Computed values

At the PBEsol level, tetragonal ScCo2Si2 (space group #139) shows a wavenumber of the lowest-lying optical phonon at the Brillouin zone centre (negative if imaginary) of 196.9 cm⁻¹, a linear CTE α_avg (300 K) of 7.947 ppm/K, a mode-averaged Grüneisen parameter at T = 300 K of 1.517, a Cp (300 K) of 108.70 J/(mol K) and a S at 298.15 K of 111.25 J/(mol K).
At the r2SCAN, harmonic, at constant volume level, hexagonal SrPd3Zn2 (space group #191) (at: L) shows a harmonic phonon specific heat Cph at 298 K using the r2SCAN functional of 144.0 J/(mol K).
According to PBEsol, quasi-harmonic to first order, at constant pressure, with the electrons' part, if any, tetragonal Tl2PbSb (space group #129) has a Cp at 300 K (PBEsol) of 105.6 J/(mol K).
At the PBEsol, quasi-harmonic to first order, at constant pressure, with the electrons' part, if any level, rhombohedral PbMgO3 (space group #161) shows a Cp at 300 K (PBEsol) of 101.0 J/(mol K).
At the a learned potential, harmonic, on a structure that the potential relaxed and DFT didn't level, tetragonal Lu7Y2Pd6Cu (space group #99) (element: Y) shows a MLIP ratio of the top to the bottom of the first phonon gap (1 if gapless) of 1, a vibrational zero-point energy calculated with a machine learning force field of 17.7 meV per atom, a harmonic lattice entropy at 298 K from ML force field phonons of 734 J/(mol K), an Y phonon band center (MLIP) of 112 cm⁻¹ and a single-axis rms vibrational amplitude of yttrium at 298 K with a machine learning interatomic potential of 0.099 Å.
At the r2SCAN, harmonic level, monoclinic Mg2H(BH4)3 (space group #5) shows a first phonon band gap edge ratio from r2SCAN (upper/lower, 1 when there is no gap) of 1.39, a ZPVE (r²SCAN) of 198.5 meV per atom, a vibrational contribution to the entropy at 298 K using the r²SCAN functional of 207 J/(mol K) and a harmonic phonon specific heat Cph at 298 K using the r2SCAN functional of 184 J/(mol K).
According to r2SCAN, quasi-harmonic to first order, at constant pressure, with the electrons' part, if any, lithium fluoride (LiF) has a r2SCAN-calculated heat capacity Cp at 300 K of 42.8 J/(mol K). Experimentally, it has a heat capacity of 10.04 cal/(mol K) (298 K).
At the PET-OMAD-S (machine-learned potential) level, CsRbCl2 (space group P4/mmm) shows a linear CTE α_avg (300 K) of 41.27 ppm/K, a mode-averaged Grüneisen parameter at T = 300 K of 1.700, a Cp (300 K) of 104.52 J/(mol K) and a S at 298.15 K of 204.20 J/(mol K).
At the PBEsol level, rhombohedral RbLuS2 (space group #166) shows a wavenumber of the lowest-lying optical phonon at the Brillouin zone centre (negative if imaginary) of 71.95 cm⁻¹, a linear CTE α_avg (300 K) of 14.24 ppm/K, a basal-plane linear expansion coefficient α⊥ at 300 K of 12.18 ppm/K, a linear thermal expansion coefficient parallel to the c axis at 300 K of 18.36 ppm/K, a mode-averaged Grüneisen parameter at T = 300 K of 1.345 and a Cp (300 K) of 95.72 J/(mol K).
At the PBEsol, harmonic level, NaAcPo2 (space group R-3m) (element: Na) shows a ratio of upper to lower edge frequency of the lowest phonon band gap (PBEsol, 1 if no gap) of 1, a phonon zero-point energy (ZPE) with the PBEsol functional of 14.5 meV per atom, a harmonic lattice entropy at 298 K from PBEsol phonons of 209.2 J/(mol K), a PBEsol sodium phonon band center of 114 cm⁻¹, a mean force constant of Na (PBEsol) of 18 N/m and a Na RMS thermal displacement per Cartesian direction at 0 K from PBEsol of 0.0829 Å.
At the PBE level, cubic cesium calcium hydride (CsCaH3) (space group #221) shows a wavenumber of the lowest-lying optical phonon at the Brillouin zone centre (negative if imaginary) of 110.0 cm⁻¹, a linear CTE α_avg (300 K) of 18.81 ppm/K, a mode-averaged Grüneisen parameter at T = 300 K of 0.946, a Cp (300 K) of 84.55 J/(mol K) and a S at 298.15 K of 108.75 J/(mol K).
At the PBEsol, harmonic level, tetragonal PdPtBi4 (space group #123) shows a ratio of upper to lower edge frequency of the lowest phonon band gap (PBEsol, 1 if no gap) of 1, a phonon zero-point energy (ZPE) with the PBEsol functional of 16.1 meV per atom and a harmonic lattice entropy at 298 K from PBEsol phonons of 291.6 J/(mol K).
At the PBEsol, quasi-harmonic to first order, at constant pressure, with the electrons' part, if any level, tetragonal Mg2Rh5SiB2 (space group #127) shows a Cp at 300 K (PBEsol) of 219 J/(mol K).
At the a learned potential, harmonic, at constant volume, on a structure that the potential relaxed and DFT didn't level, monoclinic BaBe2(PO4)2 (space group #14) (element: Ba) shows a harmonic phonon heat capacity at 298 K calculated with a machine-learned potential of 192 J/(mol K).
According to r2SCAN, harmonic, at constant volume, hexagonal LiSi8 (space group #187) has a harmonic phonon specific heat Cph at 298 K using the r2SCAN functional of 184.5 J/(mol K).
At the PBEsol level, cubic hafnium (Hf) (space group #225) shows a linear CTE α_avg (300 K) of 7.527 ppm/K, a mode-averaged Grüneisen parameter at T = 300 K of 1.252, a Cp (300 K) of 25.77 J/(mol K) and a S at 298.15 K of 48.37 J/(mol K). In experiments on Hf (P63/mmc), the linear thermal expansion coefficient is 6 10⁻⁶/K (97.0 wt% Hf), the Grüneisen parameter is 0.98 and the standard entropy is 43.6 J/(mol K) (298.15 K, evaluated compilation). In experiments on Hf (hexagonal, P63/mmc), the heat capacity is 6.15 cal/(mol K) (298 K).